Reported measurements

Task: give the experimental result for YbMnGe (P-62m, 9 atoms per cell, diffraction).
Answer: unit cell volume 172.6 Å³

Task: give the experimental result for GaMo4Se8 (Imm2, Z = 2, 45 K, diffraction).
Answer: unit cell volume 525.1 Å³

Task: give the experimental result for TaRu (P4/mmm, Z = 1, diffraction).
Answer: unit cell volume 30.74 Å³

Task: give the experimental result for HfW2O8 (cubic, P213, 44 atoms per cell).
Answer: unit cell volume 761 Å³

Task: give the experimental result for Fe3C (Pnma, 16 atoms per cell, 140 K, diffraction).
Answer: unit cell volume 154.7 Å³

Q: What unit cell volume has been measured for YB2Pt2C (I4/mmm, 12 atoms per cell)?
A: 153.8 Å³.

Task: give the experimental result for AgGaO2 (R-3m, hexagonal axes, Z = 3, powder XRD).
Answer: unit cell volume 143.3 Å³

Task: give the experimental result for Te (hexagonal, helical chains, P3121, 3 atoms per cell, 295 K).
Answer: unit cell volume 102 Å³

Task: give the experimental result for Dy3GaFeS7 (P63, 24 atoms per cell, 293 K, diffraction).
Answer: unit cell volume 487.2 Å³

Q: What unit cell volume has been measured for C5Cl4 (P21/c, 36 atoms per cell, 100 K, diffraction)?
A: 631 Å³.

Task: give the experimental result for La4Ni3O8 (I4/mmm, Z = 2, diffraction).
Answer: unit cell volume 411.6 Å³

Task: give the experimental result for Ho3Al5O12 (garnet, Ia-3d, Z = 8).
Answer: unit cell volume 1733 Å³